Calculated properties

At the PBEsol+DMFT at 600 K with U = 12 eV, paramagnetic level, Ac2NiAlO6 (I4/mmm) (u: 12.0, double counting: following, kelvin: 600) shows a paramagnet's gap by DMFT of 0.0 eV, a paramagnet's largest lasting local moment along one axis by DMFT of 1.0 μB and a largest instantaneous local moment along one axis by DMFT of 1.41 μB.

At the PBEsol+DMFT at 600 K with J = 0.3 eV, paramagnetic level, MnTcO₃ (R3c) (j: 0.3, double counting: following, kelvin: 600) shows a paramagnet's gap by DMFT of 0.4 eV, a paramagnet's largest lasting local moment along one axis by DMFT of 4.7 μB and a largest instantaneous local moment along one axis by DMFT of 4.77 μB.

According to PBEsol+DMFT at 600 K, paramagnetic, Sr₂TiVO₆ (P4/mmm) (double counting: following, kelvin: 600) has a paramagnet's gap by DMFT of 0.0 eV, a mass enhancement by DMFT of 1.9, an electronic heat capacity coefficient γ by DMFT, per formula unit of 19.5 mJ/(mol K²), a paramagnet's largest lasting local moment along one axis by DMFT of 0.6 μB and a largest instantaneous local moment along one axis by DMFT of 1.58 μB.

At the PBEsol+DMFT at 600 K with a fixed double counting, paramagnetic level, Co2Rh4ZnGa (R-3m) (double counting: fixed, kelvin: 600) shows a paramagnet's gap by DMFT of 0.0 eV, a paramagnet's largest lasting local moment along one axis by DMFT of 1.9 μB and a largest instantaneous local moment along one axis by DMFT of 2.06 μB.

According to PBEsol+DMFT at 600 K with a fixed double counting, paramagnetic, VCo₅Ni₂ (Pmmm) (double counting: fixed, kelvin: 600) has a paramagnet's gap by DMFT of 0.0 eV, a mass enhancement by DMFT of 2.0, an electronic heat capacity coefficient γ by DMFT, per formula unit of 97.9 mJ/(mol K²), a paramagnet's largest lasting local moment along one axis by DMFT of 0.8 μB and a largest instantaneous local moment along one axis by DMFT of 1.89 μB.

According to PBEsol+DMFT at 600 K, paramagnetic, CuFeF6 (R-3) (double counting: following, kelvin: 600) has a paramagnet's gap by DMFT of 4.5 eV, a paramagnet's largest lasting local moment along one axis by DMFT of 4.8 μB and a largest instantaneous local moment along one axis by DMFT of 4.79 μB.

According to PBEsol+DMFT at 600 K with a fixed double counting, paramagnetic, FeBe5 (F-43m) (double counting: fixed, kelvin: 600) has a paramagnet's gap by DMFT of 0.0 eV, a mass enhancement by DMFT of 1.8, an electronic heat capacity coefficient γ by DMFT, per formula unit of 29.0 mJ/(mol K²), a paramagnet's largest lasting local moment along one axis by DMFT of 0.9 μB and a largest instantaneous local moment along one axis by DMFT of 1.79 μB.

According to PBEsol+DMFT at 600 K, paramagnetic, MgMn₃Te₄ (Fdd2) (double counting: following, kelvin: 600) has a paramagnet's gap by DMFT of 1.3 eV, a paramagnet's largest lasting local moment along one axis by DMFT of 4.8 μB and a largest instantaneous local moment along one axis by DMFT of 4.80 μB.

At the PBEsol+DMFT at 600 K with a fixed double counting, paramagnetic level, CoH (Fm-3m) (double counting: fixed, kelvin: 600) shows a paramagnet's gap by DMFT of 0.0 eV, a mass enhancement by DMFT of 2.1, an electronic heat capacity coefficient γ by DMFT, per formula unit of 23.9 mJ/(mol K²), a paramagnet's largest lasting local moment along one axis by DMFT of 0.7 μB and a largest instantaneous local moment along one axis by DMFT of 1.51 μB.

At the PBEsol+DMFT at 600 K, paramagnetic level, Ba₂FeN₃ (Cmce) (double counting: following, kelvin: 600) shows a paramagnet's gap by DMFT of 0.0 eV, a paramagnet's largest lasting local moment along one axis by DMFT of 1.6 μB and a largest instantaneous local moment along one axis by DMFT of 2.28 μB.

At the PBEsol+DMFT at 600 K with a fixed double counting, paramagnetic level, CsCoH₃ (P6₃/mmc) shows a paramagnet's gap by DMFT of 0.0 eV, a mass enhancement by DMFT of 2.6, an electronic heat capacity coefficient γ by DMFT, per formula unit of 19.3 mJ/(mol K²), a largest instantaneous local moment along one axis by DMFT of 1.43 μB and a paramagnet's largest lasting local moment along one axis by DMFT of 0.6 μB.

According to PBEsol+DMFT at 600 K with a fixed double counting, paramagnetic, LaCo₂B₂ (I4/mmm) (double counting: fixed, kelvin: 600) has a paramagnet's gap by DMFT of 0.0 eV, a mass enhancement by DMFT of 1.2, an electronic heat capacity coefficient γ by DMFT, per formula unit of 5.9 mJ/(mol K²), a paramagnet's largest lasting local moment along one axis by DMFT of 0.1 μB and a largest instantaneous local moment along one axis by DMFT of 1.42 μB. Measurements on LaCo2B2 (I4/mmm) find a band gap of 0 eV (metallic, no gap).

According to PBEsol+DMFT at 600 K, paramagnetic, perovskite KNiF₃ (double counting: following, kelvin: 600) has a paramagnet's gap by DMFT of 7.2 eV, a paramagnet's largest lasting local moment along one axis by DMFT of 1.9 μB and a largest instantaneous local moment along one axis by DMFT of 1.95 μB. In experiments on KNiF3 (cubic perovskite, Pm-3m), the band gap is 6.2 eV (approximate value).

At the PBEsol+DMFT at 600 K, paramagnetic level, Rb2NiF5 (P4/mmm) (double counting: following, kelvin: 600) shows a paramagnet's gap by DMFT of 4.7 eV, a paramagnet's largest lasting local moment along one axis by DMFT of 2.8 μB and a largest instantaneous local moment along one axis by DMFT of 2.84 μB.

According to PBEsol+DMFT at 600 K, paramagnetic, orthorhombic NdMnO₃ (double counting: following, kelvin: 600) (remark: 4f levels left out; 4f moments left out) has a paramagnet's gap by DMFT of 0.0 eV, a paramagnet's largest lasting local moment along one axis by DMFT of 3.9 μB and a largest instantaneous local moment along one axis by DMFT of 3.99 μB.

According to PBEsol+DMFT at 600 K, paramagnetic, TiNbO4 (Cmmm) (double counting: following, kelvin: 600) has a paramagnet's gap by DMFT of 0.0 eV, a mass enhancement by DMFT of 1.2, an electronic heat capacity coefficient γ by DMFT, per formula unit of 10.0 mJ/(mol K²), a paramagnet's largest lasting local moment along one axis by DMFT of 0.2 μB and a largest instantaneous local moment along one axis by DMFT of 1.45 μB.